Ho5Co2Bi [I4/mcm] was studied in DFT-r2SCAN, where its PDOS(EF) of holmium 5d orbitals per eV per atom of Ho equals 0.58, its PDOS(EF) of cobalt 3d orbitals per eV per atom of Co equals 0.47, its PDOS(EF) of bismuth 6s orbitals per eV per atom of Bi equals 0.010 and its PDOS(EF) of bismuth 6p orbitals per eV per atom of Bi equals 0.15.
Within DFT-r2SCAN, Cr4MnAl [P4/mmm] is found to have a DOS at the Fermi level of 0.43 per eV per atom.
Cu2HgGeS2Te2 [Fmm2] was studied in DFT-HSE06 (remark: doubtful), where its theoretical direct band gap equals 0.639 eV.
Pb4S3Te [Amm2] was studied in DFT-r2SCAN, where its unit-cell parameter a equals 4.319 angstrom, its unit-cell edge length b equals 12.25 angstrom, its c lattice constant equals 8.754 angstrom, its density equals 7.549 g/cm³ and its mean nearest-neighbour distance equals 2.944 angstrom.
Within DFT-PBEsol, SrGa2 [P6/mmm] is found to have a unit-cell parameter a of 4.290 angstrom, a c lattice constant of 4.705 angstrom, a density of 5.029 g/cm³ and a mean nearest-neighbour distance of 2.790 angstrom. As measured, it has a = 4.348, c = 4.736 Å (Guinier powder XRD).
Within DFT-r2SCAN, Ta12Sn3Bi [Pmmm] is found to have a theoretical fundamental gap including spin–orbit effects of 0.00 eV.
LaCoSi2 [R-3m] was studied in DFT-r2SCAN, where its principal EFG component Vzz at the La site equals -1.17 ×10²¹ V/m², its (Vxx − Vyy)/Vzz at the La site equals 0.00, its absolute value of eQV_zz/h at the lanthanum nucleus equals 5.82 MHz, its highest nuclear quadrupole resonance frequency of lanthanum equals 1.25 MHz, its principal EFG component Vzz at the Co site equals 1.60 ×10²¹ V/m² and its (Vxx − Vyy)/Vzz at the Co site equals 0.00.
SrMoON2 [Pmc21] was studied in DFT-r2SCAN, where its hole mass along the a-axis equals 1.2 m0, its mh* along c equals 1.3 m0 and its hole eff. mass (b direction) equals 1.3 m0.
Within DFT-r2SCAN, Y2FeIr4Ge3 [P-4m2] is found to have a Fermi-level density of states g(EF) in the presence of SOC of 0.52 per eV per atom.
GaAlSb2 [P3m1] (+1% axial strain in the [0001] direction) was studied in DFT-PBEsol, where its theoretical direct band gap equals 0.172 eV.
Within DFT-r2SCAN, Ti2GaC MAX phase [P63/mmc] is found to have an ε″ (interband, 3 eV) of 14 and an ε″ (interband, 5 eV) of 11.
InP3 (indium triphosphide) [R-3m] was studied in DFT-r2SCAN, where its Drude plasma energy ħΩ_p equals 1.72 eV, its root-mean-square Fermi velocity equals 4.68 ×10⁵ m/s, its figure of merit ρ0λ equals 92.2 ×10⁻¹⁶ Ω m², its smallest intraband plasma frequency equals 1.71 eV, its maximum plasma frequency equals 1.72 eV and its ρλ along the most favorable axis equals 89.9 ×10⁻¹⁶ Ω m².
Within DFT-r2SCAN, HfCuZnSn [Pmmm] is found to have a principal EFG component Vzz at the Sn site of 19.9 ×10²¹ V/m² and a (Vxx − Vyy)/Vzz at the Sn site of 0.19.
Sc6CoNi3Zn2 [I4mm] (biaxially strained by -0.8% in the (001) plane) was studied in DFT-r2SCAN, where its lowest optical phonon frequency at Γ (imaginary shown as negative) equals 85.68 cm^-1.
Li2SiS3 [Cc] was studied in DFT-r2SCAN, where its lowest optical phonon frequency at Γ (imaginary shown as negative) equals 99.39 cm^-1, its ⟨ε∞⟩ equals 4.048 and its isotropically averaged refractive index n(λ → ∞) equals 2.012.
SiSn [Pmna] was studied in DFT-r2SCAN (remark: metallic, and in good metals electrons carry most of the heat; the lattice part leaves out scattering by electrons, so may be too high), where its lowest optical phonon frequency at Γ (imaginary shown as negative) equals 35.18 cm^-1, its isotropic average of the lattice thermal conductivity tensor at 300 K equals 16.90 W/mK and its average κL at 300 K (isotopically pure) equals 18.27 W/mK.